Formula & Symmetry & Case & Functional & Remark & Result & experiment \\
\hline
CdCsSe₃Y & Cmcm & V_Se defect, Wyckoff site 8f, x = 0, y = 0.38, z = 0.54, optimal growth conditions for forming this defect & r2SCAN+rVV10 with HSE06 band edges & further charges may be stable & formation energy with Fermi level in mid gap 1.49 eV & - \\
CNCl & Pmmn & - & HSE06+D3 & - & energy of formation 0.35 eV per atom & - \\
C49 Si₂Zr & - & - & HSEsol & - & volume 16.2 Å³ per atom & volume = 16.79 Å³/atom (diffraction) \\
Cu₂HfTe₃ & C2/m & - & r2SCAN meta-GGA & - & electronic permittivity 13.8; ionic permittivity 4.06; refractive index 3.71; birefringence 0.847; reflectance below the gap 0.331; electronic polarisability 29.1 Å³ per formula unit & - \\
Au₃HfPd₄ & P4/mmm & - & r2SCAN meta-GGA & metallic, and in good metals electrons carry most of the heat & bulk over shear modulus 2.91; longitudinal sound speed 4.09 km/s; transverse sound speed 1.98 km/s; mean sound speed 2.23 km/s; Debye temperature 262 K; minimum lattice thermal conductivity 0.70 W/(m K) & - \\
PdPtW & Cmcm & - & vdW-DF3-opt1 & - & density of states within about 0.2 eV of the Fermi level 0.637 states/eV per atom & - \\
barite-type BeF₄Sr & - & - & HSE06 hybrid DFT & - & calculated band gap 9.89 eV & - \\
Cu₄P & I4/m & - & DFT (PBEsol) & - & volume 11.5 Å³ per atom & - \\
SSe₄Zn₅ & R3m & Sᵢ defect, in the growth limit that most favours this defect & r2SCAN with HSE06 band edges & - & formation energy with Fermi level in mid gap 1.98 eV & - \\
BaHf2O5 & C2/m & - & r2SCAN meta-GGA & - & electron Frohlich coupling 4.06; electron polaron binding 227 meV; electron polaron mass 3.1 m_e; mean longitudinal polar phonon 54 meV & - \\
Mn₂V₉ & C2/m & - & r2SCAN meta-GGA & - & shear modulus 54.4 GPa; Young's modulus 151 GPa; Poisson ratio 0.38; density 6.81 g/cm³; hydrostatic bulk modulus 214 GPa; universal anisotropy index 1.6 & - \\
Pt2AuGe4 & R-3m & - & r2SCAN meta-GGA & - & interband ε2 (0.5 eV) 49; interband ε2 (0.75 eV) 60; interband ε2 (1 eV) 39; interband ε2 (1.25 eV) 37; interband ε2 (1.5 eV) 35; interband ε2 (2 eV) 18 & - \\
Mo₄O₁₅Pr₂ & P-1 & - & r2SCAN meta-GGA & - & electrons per atom (filled shells, Pr 5d) 1.1; band centre from the valence band top (filled shells, Pr 5d) -2.68 eV; electrons per atom (filled shells, Mo 4d) 3.4; band centre from the valence band top (filled shells, Mo 4d) -3.56 eV; electrons per atom (filled shells, O 2p) 4.7; band centre from the valence band top (filled shells, O 2p) -1.86 eV & - \\
HgMg₂O₃ & P4/nmm & - & WC & - & density of states within about 0.4 eV of the Fermi level 0.070 states/eV per atom & - \\
O₅SSrZn & C2/c & - & HSE06 hybrid DFT & - & calculated smallest direct gap 3.414 eV & - \\
B₄HfZr & Pmmm & - & r2SCAN meta-GGA & - & energy of formation -1.07 eV per atom & - \\
La₂Ni₅Pt₅ & Pmmm & - & r2SCAN meta-GGA & - & states at Fermi level with spin-orbit coupling 0.70 per eV per atom; cohesive energy with spin-orbit coupling 5.34 eV/atom & - \\
Nb₂PdSn & P2₁/m & - & r2SCAN meta-GGA & - & mean Bader basin volume (Nb) 16.8 Å³; mean Bader basin volume (Pd) 19.6 Å³; mean Bader basin volume (Sn) 19.7 Å³ & - \\
N₂O₆Zn & R-3 & mobile electrons & HSE06+SOC & The electrons are so heavy that they may hop rather than move in bands, which the calculation assumes & Seebeck coefficient at 600 K (doping 1e+18 per cm³) -823 μV/K; Seebeck coefficient at 600 K (doping 1e+19 per cm³) -624 μV/K; Seebeck coefficient at 600 K (doping 1e+20 per cm³) -426 μV/K; Seebeck coefficient at 600 K (doping 1e+21 per cm³) -230 μV/K & - \\
BaO₉TeW₂ & P2₁ & - & r2SCAN meta-GGA & - & vibrational free energy (50 K) 68 meV/atom; vibrational free energy (100 K) 65 meV/atom; vibrational free energy (200 K) 53 meV/atom; vibrational free energy (298 K) 33 meV/atom; vibrational free energy (600 K) -63 meV/atom; vibrational free energy (1000 K) -245 meV/atom & - \\
BaSnNbN3 & Pna21 & - & r2SCAN+rVV10 & - & density 5.68 g/cm³; energy above competing phases -21 meV/atom; cohesive energy 5.42 eV/atom & - \\
Au₄Zr & Pnma & single Au ↔ Zr site swap, charge: 0 & r2SCAN meta-GGA & - & energy to exchange two nearby atoms 1.36 eV & - \\
Ba2SrU3N8 & R3m & - & r2SCAN meta-GGA & - & energy above hull 21 meV/atom; cohesive energy 5.68 eV/atom; density 7.36 g/cm³; formation energy with spin-orbit coupling -1.400 eV/atom & - \\
Br₅CsU & C2/c & - & r2SCAN+U & - & mean Bader basin volume (Cs) 42.3 Å³; mean Bader basin volume (U) 20.4 Å³; mean Bader basin volume (Br) 42.8 Å³ & - \\